First-principles data

Formula & Symmetry & Case & Functional & Result & experimental value \\
\hline
Cs₃IBr & No. 11 & - & r2SCAN+rVV10 & energy above hull 76 meV/atom; cohesive energy 2.52 eV/atom; states at Fermi level 0.21 per eV per atom; unenhanced Sommerfeld coefficient 2.45 mJ/(mol K²); density 3.19 g/cm³; formation energy with spin-orbit coupling -1.464 eV/atom & - \\
KTl2Cu2F7 & I4/mmm & - & DFT (r2SCAN) & energy above hull 20 meV/atom; cohesive energy 3.67 eV/atom; states at Fermi level 0.15 per eV per atom; unenhanced Sommerfeld coefficient 4.2 mJ/(mol K²); density 6.48 g/cm³; formation energy with spin-orbit coupling -2.058 eV/atom & - \\
Co₂S & No. 63 & under +4.5% shear between [001] and [100] & PBEsol+DMFT & electronic heat capacity coefficient γ 9.564 mJ/(mol K²) & - \\
CoIr₆Pt & No. 12 & - & DFT (r2SCAN) & energy above hull 69 meV/atom; cohesive energy 6.61 eV/atom; states at Fermi level 0.94 per eV per atom; unenhanced Sommerfeld coefficient 17.68 mJ/(mol K²); density 20.88 g/cm³; formation energy with spin-orbit coupling 0.031 eV/atom & - \\
TiNiSb & P63mc & - & PBEsol+DMFT & electronic heat capacity coefficient γ 5.922 mJ/(mol K²) & - \\
Co₆BSn₂ (111) surface & No. 225 & d_slab = 8.6 Å & PBEsol+DMFT & electronic heat capacity coefficient γ 96.12 mJ/(mol K²) & - \\
Sr₁₃Al₆Ge₈O & No. 12 & - & DFT (r2SCAN) & energy above hull 0.0 meV/atom; cohesive energy 3.61 eV/atom; states at Fermi level 0.23 per eV per atom; unenhanced Sommerfeld coefficient 14.8 mJ/(mol K²); density 3.94 g/cm³ & - \\
nickel monosilicide (NiSi) & No. 225 & - & PBEsol+DMFT & electronic heat capacity coefficient γ 2.816 mJ/(mol K²) & NiSi (Pnma): Sommerfeld coefficient = 1.73 mJ/(mol K²) \\